Simulation summary

BeGeN2 in No. 4 | an optimally tuned hybrid with spin-orbit coupling | calculated E_gap 5.57 eV; vs experiment: BeGeN2 (Pmc21): band gap = 4.9 eV (powder, diffuse reflectance)
Ba2CaC6O6N6 in No. 148, n-type carriers | r2SCAN+SOC | S (600 K, doping 1e+18 cm⁻³) -802 uV/K | S (600 K, doping 1e+19 cm⁻³) -604 uV/K | S (600 K, doping 1e+20 cm⁻³) -405 uV/K | S (600 K, doping 1e+21 cm⁻³) -208 uV/K
ferroselite (iron diselenide), sulfur incorporated on the selenium sublattice (S_{Se}) | r2SCAN with HSE06 band edges | emission linewidth at 300 K for electron capture by the +1 charge state 0.23 eV
scandium trifluoride in No. 52 | r2SCAN | calculated E_gap 7.17 eV
CsBC4N4 in No. 88 | r2SCAN+SOC | E_g (r2SCAN+SOC) 6.76 eV
K2WO3S in C2/m | r2SCAN shifted to the HSE06 gap | n(0) 1.85 | optical permittivity ε_opt 3.41 | real refractive index (589 nm) 1.89 | static electronic birefringence 0.145 | Δn at 589 nm 0.179 | reciprocal dispersive power 26
Hf2CrSi2 in No. 127 | r2SCAN | density ρ 9.39 g/cm^3
tetragonal CaTiO3 in I4/mcm, -1.5% uniaxial strain along [001] | PBEsol (remark: doubtful) | effective mass of electrons 0.72 m_0
GdAu2(SO4)4 in No. 12 | r2SCAN shifted to the HSE06 gap | calculated optical absorption onset relative to E_g 0.12 eV | E_onset (direct absorption, α = 10/μm) 3.98 eV | absorption coefficient at 589 nm from direct transitions 1.2 per μm | limiting efficiency of a 0.5-micrometre-thick solar cell based on the direct absorption spectrum 4.4 %
ordered TiGa1.5Al0.5 in No. 65 | r2SCAN | bulk modulus K 117 GPa
lead uranate in No. 57 | r2SCAN | average on-site force constant of Pb 77 N/m | average on-site force constant of U 619 N/m | average on-site force constant of O 142 N/m
SrPdAs in No. 109 | r2SCAN (remark: metallic, and in good metals electrons carry most of the heat) | K/G 2.27 | longitudinal wave speed c_L 4.30 km s⁻¹ | shear sound velocity 2.27 km s⁻¹ | mean sound velocity v_m 2.53 km s⁻¹ | Θ_D 264 K | minimum lattice thermal conductivity 0.60 W/m·K
LaSeF in P-6m2 | r2SCAN | static dielectric constant 17.3
Au4InBi in No. 216 | r2SCAN | indium electric field gradient (V_zz) 0.00 ×10²¹ V/m² | bismuth electric field gradient (V_zz) 0.00 ×10²¹ V/m²
Ba5OSe4 in No. 79 | r2SCAN+SOC | energy separation between the VBM and the split-off band 0.35 eV | valence-band spin splitting 0.00 meV | energy separation of the spin-split conduction bands 0.00 meV
Cu5Au6Ga in No. 10 | r2SCAN (remark: metallic, and in good metals electrons carry most of the heat) | K/G 5.88 | longitudinal wave speed c_L 3.57 km s⁻¹ | shear sound velocity 1.33 km s⁻¹ | mean sound velocity v_m 1.51 km s⁻¹ | Θ_D 183 K | minimum lattice thermal conductivity 0.57 W/m·K
NaReO4 in I41/a, (101) surface, ending in O over O, Re and O, from the bulk band edges | r2SCAN | surface ionization energy 9.35 eV
MoTeS/platinum diselenide van der Waals heterostructure | r2SCAN+rVV10 with HSE06 band edges | barrier height for electrons going from the bottom layer to the top layer -0.589 eV
SrBiF7 in No. 11, n-type carriers | HSE06+SOC | S (900 K, doping 1e+18 cm⁻³) -628 uV/K | S (900 K, doping 1e+19 cm⁻³) -430 uV/K | S (900 K, doping 1e+20 cm⁻³) -238 uV/K | S (900 K, doping 1e+21 cm⁻³) -78 uV/K
CoSF in No. 10 | r2SCAN | m_e* (DOS) 2.0 m_0 | CB effective density of states at 300 K 7.2e+19 cm^-3 | splitting between the lowest CB and the next like-spin CB 0.14 eV | hole mass 1.9 m_0 | hole density-of-states effective mass 5.3 m_0 | valence-band effective DOS at 300 K 3e+20 cm^-3
LuBiO4 in No. 13 | r2SCAN | static dielectric constant 47.7
(0001)-oriented AgRuO3 surface in No. 148, terminated by Ag over 3 O | r2SCAN | atom-projected moment m of the Ru atoms closest to the surface 1.34 Bohr magnetons
(010)-oriented Hf2MoPtSi2 surface in No. 31, t_film = 13.4 Å | r2SCAN+rVV10 | D(E) averaged from about 0.2 eV below to about 0.2 eV above E_F 0.533 states/eV per atom
KNaNd4Co4Si4 in P4mm | r2SCAN+rVV10 | E_f -0.53 eV per atom
Ti4AlC2Bi in No. 187 | r2SCAN | Ti 3d PDOS at E_F (states/eV/Ti atom) 0.61 | Al 3p PDOS at E_F (states/eV/Al atom) 0.15 | C 2p PDOS at E_F (states/eV/C atom) 0.039 | Bi 6s PDOS at E_F (states/eV/Bi atom) 0.024 | Bi 6p PDOS at E_F (states/eV/Bi atom) 0.29
Y5Co2Zn in I4/mcm | r2SCAN (remark: With all its spins parallel, the crystal lies 55 meV per spin above this order in r2SCAN, which is far more than in the model. So its spins don't follow the model, and none of these values can be relied on) | average Co spin magnetic moment within the atomic sphere 1.27 Bohr magnetons
LaPd3Rh4O12 in Im-3 | r2SCAN | saturation magnetisation μ_0M_s 0.044 T | DOS spin polarization at E_F -32 %
Ba2Pd6GaSi in C2/m | r2SCAN (remark: metallic, and in good metals electrons carry most of the heat) | K/G 3.53 | longitudinal wave speed c_L 3.87 km s⁻¹ | shear sound velocity 1.75 km s⁻¹ | mean sound velocity v_m 1.98 km s⁻¹ | Θ_D 212 K | minimum lattice thermal conductivity 0.53 W/m·K
BaSrCaSeO6 in No. 216 | r2SCAN shifted to the HSE06 gap | n(0) 1.89 | optical permittivity ε_opt 3.56 | real refractive index (589 nm) 1.91 | reciprocal dispersive power 50 | E_onset (direct absorption, α = 1/μm) 5.27 eV | calculated optical absorption onset relative to E_g 0.80 eV
Cs2Pt3US6 in No. 69 | r2SCAN+rVV10 | Cs 5p PDOS per atom integrated over occupied states 6.0 | band center ε_5p − E_VBM of occupied Cs states -8.73 eV | Pt 5d PDOS per atom integrated over occupied states 8.6 | band center ε_5d − E_VBM of occupied Pt states -3.31 eV | U 6d PDOS per atom integrated over occupied states 2.5 | U 5f PDOS per atom integrated over occupied states 2.8
Eu2TeF2 in I4/mmm | r2SCAN | energy above the convex hull 3 meV/atom | cohesive energy 4.92 eV per atom | density ρ 7.05 g/cm^3 | formation energy per atom including spin-orbit coupling -3.229 eV per atom
CoRhIr in P3m1 | r2SCAN | maximum local spin magnetic moment μ_spin within a sphere 2.10 Bohr magnetons